DFT results

Al2CaO4 (space group P2_1/m), (101) slab | r2SCAN+rVV10 | specific surface energy: 1.39 J/m2
GaGeIO6 (space group P312), in the GaPbIO6 lattice | evGW0@r2SCAN | theoretical bandgap energy: 3.74 eV
Ba2NiRh3Sn4 (space group P-4m2) | r²SCAN | cell volume per atom: 23.2 Å³/atom
FO4Sr2V (space group C2/m) | r²SCAN | mass per unit volume: 4.22 g cm⁻³ | energy above the lowest-energy combination of other phases: 72 meV/atom | atomization energy per atom: 5.85 eV/atom
ClCs4HSe (space group I4mm) | HSE06 | theoretical bandgap energy: 2.89 eV
PdRhSn2Sr (space group I-4m2) | r²SCAN | ΔHf: -0.66 eV/atom
NbRh3Ti4 (space group P4/mmm) | r²SCAN | average interband dielectric loss factor ε″ over the 800–2500 nm band: 48
Pt5AlP (space group P4/mmm) | r²SCAN | ħΩ_p: 3.0 eV | ⟨v_F²⟩^(1/2): 0.65 ×10⁶ m/s | ħω_ln: 10 meV | Allen–Dynes root-mean-square phonon frequency ω2: 18 meV | product λ⟨ω²⟩ of electron-phonon coupling strength and mean-square phonon energy: 47 meV² | median phonon energy weighted by α²F(ω)/ω: 9.4 meV
MoNi4Pt5 (space group P4/mmm) | r²SCAN | ΔHf: -0.17 eV/atom
CuKS (space group Cmcm) | PET-MAD-S 1.6 (machine-learned potential) | G_VRH: 29.25 GPa | Young's modulus (Voigt–Reuss–Hill average): 71.82 GPa | νH: 0.228 | vL (polycrystal): 4.896 km s⁻¹ | isotropic aggregate VS: 2.907 km s⁻¹ | Debye temperature from elastic constants: 344.4 K
As4Ga2In3Sb (space group Cm), (010) slab, film thickness 6.4 Å | vdW-DF3-opt2 | CBM depth below vacuum: 4.69 eV
CaPt2SnSb (space group P21/m) | r²SCAN | cell volume per atom: 22.4 Å³/atom
CaHfMn2O6 (space group R3) | r2SCAN+U | net spin moment with SOC: 8.00 μB per formula unit
CsF10In3 (space group Pmma) | r²SCAN | Cs 5p orbital occupancy per atom: 5.9 | centre of gravity of the occupied Cs 5p states with respect to the top of the valence band: -4.01 eV | In 5s orbital occupancy per atom: 0.4 | centre of gravity of the occupied In 5s states with respect to the top of the valence band: -4.39 eV | In 5p orbital occupancy per atom: 0.5 | centre of gravity of the occupied In 5p states with respect to the top of the valence band: -2.65 eV
Cs2H4Pt (space group P4_2/mnm), Cu-for-Pt substitution, site fraction 1/4 | r²SCAN | net spin magnetisation per cell: 1 μ_B | largest atomic spin magnetic moment: 0.267 μ_B
MgRh2Si (space group Fm-3m) | r²SCAN | ΔHf: -0.80 eV/atom
cubic perovskite FeO3Sr, Cu-for-Fe substitution, site fraction 1/8 | r²SCAN (remark: doubtful) | length of lattice vector a: 3.826 Å | mean dopant–neighbour distance over the 6 closest atoms: 1.993 Å | change in average atomic volume: 0.006 %
C (space group Fd-3m) | PBEsol | length of lattice vector a: 3.554 Å; vs lab value: a = 3.567 Å (diamond, 298 K, natural specimen, X-ray diffraction)
defect chalcopyrite In2Se4Zn, electrons as charge carriers | r2SCAN with spin–orbit coupling | S (600 K, doping 1e+18 cm⁻³): -344 μV/K | S (600 K, doping 1e+19 cm⁻³): -163 μV/K | S (600 K, doping 1e+20 cm⁻³): -52 μV/K
CaSO4 (space group I41/amd) | LDA | cell volume per atom: 11.8 Å³/atom; vs lab value: CaSO4 (Cmcm): volume 12.76 Å³/atom (diffraction)
In2SSe3Zn (space group P1), neutral antisite Se on the S sublattice, 35-atom cell, chemical potentials of the pure elements | r²SCAN | formation energy: 0.14 eV
LaMgP2Pd2 (space group P-3m1) | r²SCAN | shortest Pd–P bond length: 2.42 Å | shortest Mg–Pd bond length: 2.80 Å | shortest La–P bond length: 3.08 Å
amorphous Ta0.63Hf0.37O2.315 | r2SCAN+rVV10 (remark: a learned potential made the glass) | Cahill minimum lattice thermal conductivity at 300 K: 0.78 W m-1 K-1 | high-temperature amorphous limit of thermal conductivity (Cahill–Pohl): 0.85 W m-1 K-1 | longitudinal wave velocity: 4.13 km s⁻¹ | transverse elastic wave velocity: 2.22 km s⁻¹
CePdBi (space group P63/mmc) | HISS | theoretical bandgap energy: 0.00 eV
Hf2Si–4H-SiC(0001) interface | r2SCAN with HSE06 band edges (remark: this method failed its lab check) | n-type Schottky barrier: 1.09 eV | p-type Schottky barrier: 2.05 eV
mullite-type Bi2Ga4O9 | r2SCAN+D4 | orientation-averaged shear modulus G: 58.4 GPa | isotropic modulus of elasticity E: 148 GPa | effective isotropic Poisson ratio: 0.270 | elastic modulus C11: 146 GPa | elastic modulus C12: 81.0 GPa | elastic modulus C13: 63.5 GPa
antifluorite GeMg2 | vdW-DF3-opt2 | length of lattice vector a: 6.372 Å; vs lab value: a = 6.361 Å (CaF2 type, X-ray powder diffraction)
BBa2Cl17Zr6 (space group I4/m) | r2SCAN+rVV10 (remark: without LO-TO splitting) | maximum zone-center phonon frequency (no LO-TO splitting): 663 cm⁻¹
CaF6MgNi (space group P-31c) | r2SCAN+U shifted to the HSE06 gap | refractive index extrapolated to infinite wavelength: 1.44 | ε∞: 2.08 | 589 nm refractive index: 1.45 | birefringence in the long-wavelength limit: 0.010 | birefringence Δn at 589 nm: 0.011 | Abbe number: 92
Al2CNTi4 (space group P-3m1) | r²SCAN | plasma frequency ωp: 3.21 eV | square root of the mean-square Fermi velocity: 3.12 ×10⁵ m/s | ρ0λ product: 17.0 ×10⁻¹⁶ Ω m² | ωp,min: 2.38 eV | ωp,max: 3.56 eV | ρ × λ (best axis): 15.1 ×10⁻¹⁶ Ω m²
chalcopyrite GeP2Zn (space group I-42d), P interstitial, defect formation energy minimized over growth conditions | r2SCAN with HSE06 band edges | formation energy E_f of the defect with charge +3 for a Fermi level at the top of the valence band: 3.37 eV | formation energy E_f of the defect with charge +2 for a Fermi level at the top of the valence band: 2.73 eV | formation energy E_f of the defect with charge +1 for a Fermi level at the top of the valence band: 2.52 eV | formation energy E_f of the defect with charge 0 for a Fermi level at the top of the valence band: 3.40 eV | formation energy E_f of the defect with charge -1 for a Fermi level at the top of the valence band: 4.40 eV | formation energy E_f of the defect with charge -2 for a Fermi level at the top of the valence band: 6.92 eV
Hf2PtS6 (space group P-3m1), +2% uniaxial strain along [11-20] | MACE-MPA-0+D3(BJ) (machine-learned potential) | cell volume per atom: 20.6 Å³/atom